crystal, space group, case, measured, theory, remark, result
BaCuGe, "Pnma, No. 62", -, -, r²SCAN, -, energy of formation -0.42 eV/atom
NbPt3Al2, P4/mmm, -, -, r²SCAN, -, states at Fermi level with spin-orbit coupling 0.46 per eV per atom; cohesive energy with spin-orbit coupling 5.71 eV/atom
Zr3RhPd2, "Cmmm, No. 65", -, -, r²SCAN, -, absorption of a small sphere in water (400 to 700 nm) 23 μm²/μm³; absorption of a small sphere in water (700 to 1350 nm) 4.6 μm²/μm³
C15H17BrO3S, "P-1, No. 2", -, -, r²SCAN+rVV10, -, energy of formation -0.20 eV/atom
HgPO2I, P21/m, -, -, r²SCAN+D3(BJ), doubtful, hole mass (harmonic mean over directions) 1.235 m_e
Sr2CuO2Cl, "R-3m, No. 166", -, -, r²SCAN shifted to the HSE06 gap, -, refractive index at long wavelengths 1.81; electronic permittivity 3.27; refractive index at 589 nm 1.86; birefringence at long wavelengths 0.067; birefringence at 589 nm 0.084; Abbe number 23
Ca3SbP, Pmmn, -, -, r²SCAN+rVV10, -, energy above hull 0.0 meV/atom; cohesive energy 3.88 eV/atom; density 3.17 g/cm³; formation energy with spin-orbit coupling -1.283 eV/atom
TiO2, "P63/mmc, No. 194", at 4 GPa, TiO2 (P42/mnm) at ambient pressure: volume = 10.41 Å³/atom (diffraction), MACE-MPA-0 (machine-learned potential), -, volume 23.7 Å³/atom